Calculated properties

Task: estimate the PBEsol+DMFT result for VW$_{3}$N$_{4}$ (vanadium tungsten nitride) in No. 38 (on the lattice of TaW3N4).
Answer: electronic heat capacity coefficient γ 13.072 mJ/(mol K²)

Task: estimate the PBEsol+DMFT result for Co4Cu5Ni in P2/m (-0.8% uniaxial strain along [100]).
Answer: electronic heat capacity coefficient γ 177.8 mJ/(mol K²)

Task: estimate the PBEsol+DMFT result for the Hf-Fe-Pd compound HfFe$_{4}$Pd in No. 216.
Answer: electronic heat capacity coefficient γ 176.88 mJ/(mol K²)

Task: estimate the PBEsol+DMFT result for the Co-Cu compound CoCu$_{11}$ in No. 12.
Answer: electronic heat capacity coefficient γ 40.90 mJ/(mol K²)

Task: estimate the PBEsol+DMFT result for Mo$_{2}$Nb$_{2}$SeTe$_{7}$ in No. 156.
Answer: electronic heat capacity coefficient γ 22.62 mJ/(mol K²)

Task: estimate the PBEsol+DMFT result for NbSiAs in P4/nmm (-2% biaxial strain in the (110) plane).
Answer: electronic heat capacity coefficient γ 1.317 mJ/(mol K²)

Q: What does PBEsol+DMFT give for niobium diboride (NbB$_{2}$) in No. 141?
A: The electronic heat capacity coefficient γ is 2.484 mJ/(mol K²).
As measured, NbB2 (P6/mmm) has a Sommerfeld coefficient of 2.22 mJ/(mol K²) (roughly, below 10 K, by relaxation calorimetry, on a polycrystal).

Task: estimate the PBEsol+DMFT result for TaV$_{5}$Se$_{4}$ (tantalum vanadium selenide) in No. 65.
Answer: electronic heat capacity coefficient γ 18.68 mJ/(mol K²)

Task: estimate the PBEsol+DMFT result for a (100) slab of MgLaRhSi$_{2}$ (magnesium lanthanum rhodium silicide) in No. 119 (4.1 Å film).
Answer: electronic heat capacity coefficient γ 7.980 mJ/(mol K²)

Task: estimate the PBEsol+DMFT result for WNbSi$_{2}$C$_{4}$ in No. 156.
Answer: electronic heat capacity coefficient γ 6.336 mJ/(mol K²)

Q: What does PBEsol+DMFT give for Fe$_{4}$AsP in No. 74 (remark: not the ground state)?
A: The electronic heat capacity coefficient γ is 82.44 mJ/(mol K²).

Task: estimate the PBEsol+DMFT result for Ba$_{2}$Co$_{3}$IrAs$_{4}$ (barium cobalt iridium arsenide) in No. 21.
Answer: electronic heat capacity coefficient γ 32.13 mJ/(mol K²)

Task: estimate the PBEsol+DMFT result for rocksalt niobium carbide (NbC) in No. 225.
Answer: electronic heat capacity coefficient γ 1.826 mJ/(mol K²)
In the lab, it shows a Sommerfeld coefficient of 2.84 mJ/(mol K²) (nearly stoichiometric, composition closest to 1:1).

Q: What does PBEsol+DMFT give for YCoAl2 in Cmcm?
A: The electronic heat capacity coefficient γ is 9.364 mJ/(mol K²).

Q: What does PBEsol+DMFT give for the Fe-Sn compound Fe$_{3}$Sn$_{2}$ in No. 166 (+1% uniaxial strain along [0001])?
A: The electronic heat capacity coefficient γ is 122.30 mJ/(mol K²).

Q: What does PBEsol+DMFT give for Cd$_{2}$Fe$_{3}$Ge (cadmium iron germanide) in No. 166?
A: The electronic heat capacity coefficient γ is 148.02 mJ/(mol K²).

Q: What does PBEsol+DMFT give for CrV$_{2}$ScN (chromium vanadium scandium nitride) in No. 123?
A: The electronic heat capacity coefficient γ is 12.620 mJ/(mol K²).

Task: estimate the PBEsol+DMFT result for a (0001) slab of Mo-Ir compound MoIr$_{3}$ in No. 194 (4.4 Å film).
Answer: electronic heat capacity coefficient γ 10.752 mJ/(mol K²)

Task: estimate the PBEsol+DMFT result for HfNbS$_{4}$ (hafnium niobium sulfide) in No. 164 (on the lattice of HfNbSe4).
Answer: electronic heat capacity coefficient γ 9.090 mJ/(mol K²)

Q: What does PBEsol+DMFT give for the Zr-Ru-Co compound ZrRuCo$_{4}$ in No. 216 (+2% biaxial strain in the (001) plane)?
A: The electronic heat capacity coefficient γ is 75.78 mJ/(mol K²).

Task: estimate the PBEsol+DMFT result for the Sc-Rh-Au compound ScRhAu$_{2}$ in No. 139.
Answer: electronic heat capacity coefficient γ 2.908 mJ/(mol K²)

Q: What does PBEsol+DMFT give for MoV$_{2}$S$_{2}$Se$_{4}$ in No. 156?
A: The electronic heat capacity coefficient γ is 28.089 mJ/(mol K²).

Task: estimate the PBEsol+DMFT result for VPt in P4/mmm (+3% biaxial strain in the (100) plane).
Answer: electronic heat capacity coefficient γ 5.100 mJ/(mol K²)

Q: What does PBEsol+DMFT give for Rh4Ni3Ge in I4/mmm?
A: The electronic heat capacity coefficient γ is 40.712 mJ/(mol K²).

Task: estimate the PBEsol+DMFT result for CrCu$_{2}$ZnN (chromium copper zinc nitride) in No. 123 (-4.5% biaxial strain in the (001) plane, other dimensions held).
Answer: electronic heat capacity coefficient γ 30.105 mJ/(mol K²)

Q: What does PBEsol+DMFT give for the Zr-Ti-Co-Ag compound Zr$_{5}$Ti$_{3}$Co$_{2}$Ag$_{6}$ in No. 107?
A: The electronic heat capacity coefficient γ is 57.76 mJ/(mol K²).

Q: What does PBEsol+DMFT give for HfTiMoPd in P4mm (+1.2% biaxial strain in the (001) plane)?
A: The electronic heat capacity coefficient γ is 7.172 mJ/(mol K²).

Task: estimate the PBEsol+DMFT result for Y$_{3}$LuCo$_{4}$C$_{4}$ (yttrium lutetium cobalt carbide) in No. 121.
Answer: electronic heat capacity coefficient γ 76.92 mJ/(mol K²)

Q: What does PBEsol+DMFT give for TiVO4 in Pmma?
A: The electronic heat capacity coefficient γ is 103.50 mJ/(mol K²).

Task: estimate the PBEsol+DMFT result for ZrNbFe$_{2}$P$_{2}$ (zirconium niobium iron phosphide) in No. 31.
Answer: electronic heat capacity coefficient γ 9.516 mJ/(mol K²)

Task: estimate the PBEsol+DMFT result for the Ru-Cu compound Ru$_{7}$Cu in No. 225.
Answer: electronic heat capacity coefficient γ 37.176 mJ/(mol K²)

Q: What does PBEsol+DMFT give for the Hf-Zr-Mo-Ir compound HfZrMoIr in No. 216?
A: The electronic heat capacity coefficient γ is 12.248 mJ/(mol K²).